First-principles data

r2SCAN gives ZrPd$_{4}$Au$_{7}$ (P$\bar{1}$) an energy above hull (E$_{hull}$) of 45 meV/atom, an atomization energy per atom of 4.12 eV per atom, a DOS at the Fermi level of 0.36 per eV per atom, an unrenormalised electronic heat capacity coefficient of 10.3 mJ/(mol K²), a density of 15.57 g cm⁻³ and an energy of formation including the spin-orbit interaction of -0.295 eV per atom.
r2SCAN predicts that Y$_{6}$IrSe$_{5}$ (C2/m) has an energy above hull (E$_{hull}$) of 0.0 meV/atom, an atomization energy per atom of 5.60 eV per atom, a DOS at the Fermi level of 0.58 per eV per atom, an unrenormalised electronic heat capacity coefficient of 16.4 mJ/(mol K²), a density of 6.27 g cm⁻³ and an energy of formation including the spin-orbit interaction of -1.892 eV per atom.
r2SCAN+rVV10 gives Sc6Bi3Sb2Te (C2/m) an energy above hull (E$_{hull}$) of 12 meV/atom, an atomization energy per atom of 4.46 eV per atom, a DOS at the Fermi level of 0.25 per eV per atom, an unrenormalised electronic heat capacity coefficient of 7.1 mJ/(mol K²), a density of 6.76 g cm⁻³ and an energy of formation including the spin-orbit interaction of -1.029 eV per atom.
r2SCAN gives MnFe$_{2}$Pd$_{9}$ (P4/mmm) an energy above hull (E$_{hull}$) of 1 meV/atom, an atomization energy per atom of 4.35 eV per atom, a DOS at the Fermi level of 0.59 per eV per atom, an unrenormalised electronic heat capacity coefficient of 16.7 mJ/(mol K²) and a density of 10.72 g cm⁻³.
r2SCAN predicts that ThAl$_{2}$ (Fd$\bar{3}$m) has an energy above hull (E$_{hull}$) of 58 meV/atom, an atomization energy per atom of 4.82 eV per atom, a DOS at the Fermi level of 0.88 per eV per atom, an unrenormalised electronic heat capacity coefficient of 6.21 mJ/(mol K²), a density of 7.32 g cm⁻³ and an energy of formation including the spin-orbit interaction of -0.452 eV per atom. In the lab, ThAl2 (P6/mmm) shows a density of 6.822 g/cm³ (X-ray density) and a formation enthalpy of -140 kJ/mol, or -0.485 eV/atom (298 K, direct synthesis calorimetry).
PBEsol+DMFT gives FeB (Cmcm) an electronic specific-heat coefficient γ of 22.88 mJ/(mol K²). Measurements on FeB (Pnma) find a Sommerfeld coefficient of 10.33 mJ/(mol K²).
r2SCAN gives RbUO2(NO3)3 (R-3c) a constant-volume heat capacity (Cv, 50 K) of 96 J/(mol K), a constant-volume heat capacity (Cv, 100 K) of 165 J/(mol K), a constant-volume heat capacity (Cv, 200 K) of 222 J/(mol K), a constant-volume heat capacity (Cv, 298 K) of 259 J/(mol K), a constant-volume heat capacity (Cv, 600 K) of 334 J/(mol K) and a constant-volume heat capacity (Cv, 1000 K) of 370 J/(mol K).
PBEsol+DMFT predicts that Zr$_{3}$Co$_{2}$Cu$_{3}$ (P$\bar{6}$2m) has an electronic specific-heat coefficient γ of 20.528 mJ/(mol K²).
r2SCAN predicts that CoIrGe (Pnma) has an energy above hull (E$_{hull}$) of 119 meV/atom, an atomization energy per atom of 5.35 eV per atom, a DOS at the Fermi level of 0.49 per eV per atom, an unrenormalised electronic heat capacity coefficient of 3.45 mJ/(mol K²), a density of 13.64 g cm⁻³ and an energy of formation including the spin-orbit interaction of -0.091 eV per atom.
PBEsol+DMFT predicts that Hf$_{3}$NbAl$_{2}$ (P$\bar{3}$m1) has an electronic specific-heat coefficient γ of 15.084 mJ/(mol K²).
r2SCAN gives Y3Pt2Zn (P4/mmm) an energy above hull (E$_{hull}$) of 47 meV/atom, an atomization energy per atom of 5.19 eV per atom, a DOS at the Fermi level of 0.54 per eV per atom, an unrenormalised electronic heat capacity coefficient of 7.62 mJ/(mol K²), a density of 9.29 g cm⁻³ and an energy of formation including the spin-orbit interaction of -0.972 eV per atom.
r2SCAN+U gives β-CoB$_{4}$O$_{7}$ a constant-volume heat capacity (Cv, 50 K) of 7 J/(mol K), a constant-volume heat capacity (Cv, 100 K) of 34 J/(mol K), a constant-volume heat capacity (Cv, 200 K) of 95 J/(mol K), a constant-volume heat capacity (Cv, 298 K) of 149 J/(mol K), a constant-volume heat capacity (Cv, 600 K) of 239 J/(mol K) and a constant-volume heat capacity (Cv, 1000 K) of 275 J/(mol K).
r2SCAN predicts that Sc3Cu4Ga2 (P-3m1) has an energy above hull (E$_{hull}$) of 86 meV/atom, an atomization energy per atom of 4.07 eV per atom, a DOS at the Fermi level of 0.33 per eV per atom, an unrenormalised electronic heat capacity coefficient of 7.11 mJ/(mol K²) and a density of 6.35 g cm⁻³.
r2SCAN predicts that ordered W$_{2.5}$Mo$_{0.5}$Cr$_{2}$ (P4/mmm) has an energy above hull (E$_{hull}$) of 138 meV/atom, an atomization energy per atom of 5.81 eV per atom, a DOS at the Fermi level of 0.48 per eV per atom, an unrenormalised electronic heat capacity coefficient of 5.60 mJ/(mol K²), a density of 14.41 g cm⁻³ and an energy of formation including the spin-orbit interaction of 0.144 eV per atom.
r2SCAN gives Ni$_{3}$Si$_{2}$ (Pnma) an energy above hull (E$_{hull}$) of 41 meV/atom, an atomization energy per atom of 5.13 eV per atom, a DOS at the Fermi level of 0.51 per eV per atom, an unrenormalised electronic heat capacity coefficient of 6.05 mJ/(mol K²) and a density of 6.69 g cm⁻³. When Ni3Si2 (orthorhombic, Cmc21) is measured, the density is 6.71 g/cm³ (calculated from X-ray lattice constants).
PET-OMAD-S (machine-learned potential) predicts that SnSi$_{5}$ (Cmc2$_{1}$) has a lowest Γ-point phonon frequency excluding acoustic modes (imaginary reported as negative) of 40.40 cm-1, a coefficient of linear expansion at 300 K averaged over the three principal axes of 1.411 ppm/°C, a thermodynamic Grüneisen parameter γ$_{th}$ at 300 K of 0.188, an isobaric heat capacity C$_{p}$ at T = 300 K of 126.60 J/(mol K) and a S_298.15 of 151.56 J/(mol K).
PBEsol+DMFT gives Ti$_{3}$Pt$_{4}$ (I4/mmm) an electronic specific-heat coefficient γ of 12.334 mJ/(mol K²).
r2SCAN predicts that Hf$_{3}$TiCN$_{3}$ (Pm$\bar{3}$m) has a lowest Γ-point phonon frequency excluding acoustic modes (imaginary reported as negative) of 149.5 cm-1, a coefficient of linear expansion at 300 K averaged over the three principal axes of 6.268 ppm/°C, a thermodynamic Grüneisen parameter γ$_{th}$ at 300 K of 1.835, an isobaric heat capacity C$_{p}$ at T = 300 K of 157.60 J/(mol K) and a S_298.15 of 160.88 J/(mol K).
r2SCAN predicts that La3S5 (P63/mcm) has an energy above hull (E$_{hull}$) of 69 meV/atom, an atomization energy per atom of 5.63 eV per atom, a DOS at the Fermi level of 0.06 per eV per atom, an unrenormalised electronic heat capacity coefficient of 1.20 mJ/(mol K²) and a density of 5.00 g cm⁻³.
r2SCAN+rVV10 predicts that glassy Si$_{0.78}$Al$_{0.22}$O$_{1.351}$N$_{0.359}$ (remark: a learned potential made the glass) has a phonon contribution to the entropy at 300 K of 1.55 k_B per atom and a phonon zero-point energy of 103 meV/atom.
r2SCAN+rVV10 gives amorphous Ge34As32Te34 (remark: a learned potential made the glass) a phonon contribution to the entropy at 300 K of 5.05 k_B per atom and a phonon zero-point energy of 24.8 meV/atom.
PBEsol+DMFT predicts that TiTaGaC (P$\bar{3}$m1) has an electronic specific-heat coefficient γ of 3.108 mJ/(mol K²).
r2SCAN predicts that Y$_{3}$Pt$_{4}$Ge$_{4}$ (Immm) has an energy above hull (E$_{hull}$) of 46 meV/atom, an atomization energy per atom of 5.66 eV per atom, a DOS at the Fermi level of 0.34 per eV per atom, an unrenormalised electronic heat capacity coefficient of 8.9 mJ/(mol K²), a density of 10.86 g cm⁻³ and an energy of formation including the spin-orbit interaction of -1.043 eV per atom.
PBEsol+SOC predicts that fluorite-type AuGa$_{2}$ has a superconducting gap Δ of 0.10 meV, a London penetration depth λ$_{L}$ of 34 nm, a superconducting coherence length of 1500 nm, a renormalized Sommerfeld coefficient γ$_{0}$(1 + λ$_{ep}$) of 3.3 mJ/(K² mol of formula units), a N_↑(E$_{F}$) + N_↓(E$_{F}$) of 0.31 per eV per atom and a plasma frequency ω$_{p}$ of 7.2 eV. Measurements on it find a Sommerfeld coefficient of 2.7 mJ/(mol K²) (CaF2 type, low-temperature calorimetry).
PBEsol gives GaB2Sb3 (P3m1) a lowest Γ-point phonon frequency excluding acoustic modes (imaginary reported as negative) of 48.10 cm-1, a coefficient of linear expansion at 300 K averaged over the three principal axes of 4.840 ppm/°C, a thermodynamic Grüneisen parameter γ$_{th}$ at 300 K of 0.677, an isobaric heat capacity C$_{p}$ at T = 300 K of 126.66 J/(mol K) and a S_298.15 of 164.28 J/(mol K).
r2SCAN+U predicts that SrFeTeO$_{6}$ (C2) has a constant-volume heat capacity (Cv, 50 K) of 28.8 J/(mol K), a constant-volume heat capacity (Cv, 100 K) of 70.2 J/(mol K), a constant-volume heat capacity (Cv, 200 K) of 132.3 J/(mol K), a constant-volume heat capacity (Cv, 298 K) of 168.3 J/(mol K), a constant-volume heat capacity (Cv, 600 K) of 207.0 J/(mol K) and a constant-volume heat capacity (Cv, 1000 K) of 217.8 J/(mol K).
r2SCAN gives Ca$_{3}$CoC$_{4}$ (C2/m) an energy above hull (E$_{hull}$) of 93 meV/atom, an atomization energy per atom of 5.32 eV per atom, a DOS at the Fermi level of 0.23 per eV per atom, an unrenormalised electronic heat capacity coefficient of 4.32 mJ/(mol K²) and a density of 3.11 g cm⁻³.
r2SCAN gives Mn$_{2}$MoAl (Fm$\bar{3}$m) an energy above hull (E$_{hull}$) of 73 meV/atom, an atomization energy per atom of 4.06 eV per atom, a DOS at the Fermi level of 0.41 per eV per atom, an unrenormalised electronic heat capacity coefficient of 3.84 mJ/(mol K²) and a density of 6.68 g cm⁻³.
r2SCAN predicts that Ta5Ga3 (I4/mcm) has an energy above hull (E$_{hull}$) of 18 meV/atom, an atomization energy per atom of 6.36 eV per atom, a DOS at the Fermi level of 0.52 per eV per atom, an unrenormalised electronic heat capacity coefficient of 9.92 mJ/(mol K²), a density of 13.9 g cm⁻³ and an energy of formation including the spin-orbit interaction of -0.333 eV per atom. In experiments on it, the formation enthalpy is -226.4 kJ/mol (powder, direct synthesis calorimetry at 1373 K).
PET-OMAD-S (machine-learned potential) predicts that 2H-AlP has a coefficient of linear expansion at 300 K averaged over the three principal axes of 2.119 ppm/°C, a thermodynamic Grüneisen parameter γ$_{th}$ at 300 K of 0.311, an isobaric heat capacity C$_{p}$ at T = 300 K of 41.50 J/(mol K) and a S_298.15 of 44.02 J/(mol K). In experiments on AlP (F-43m), the heat capacity is 42.2 J/(mol K) (300 K). In experiments on AlP (zinc blende, F-43m), the linear thermal expansion coefficient is 4.5 10⁻⁶/K. In experiments on AlP (zincblende, F-43m), the standard entropy is 47.3 J/(mol K) (298.15 K).
PBEsol+DMFT predicts that Co$_{4}$Al$_{3}$ (I4/mmm) has an electronic specific-heat coefficient γ of 96.25 mJ/(mol K²).
r2SCAN gives NaNb$_{3}$O$_{8}$ (Ibam) a constant-volume heat capacity (Cv, 50 K) of 29 J/(mol K), a constant-volume heat capacity (Cv, 100 K) of 91 J/(mol K), a constant-volume heat capacity (Cv, 200 K) of 178 J/(mol K), a constant-volume heat capacity (Cv, 298 K) of 224 J/(mol K), a constant-volume heat capacity (Cv, 600 K) of 275 J/(mol K) and a constant-volume heat capacity (Cv, 1000 K) of 290 J/(mol K).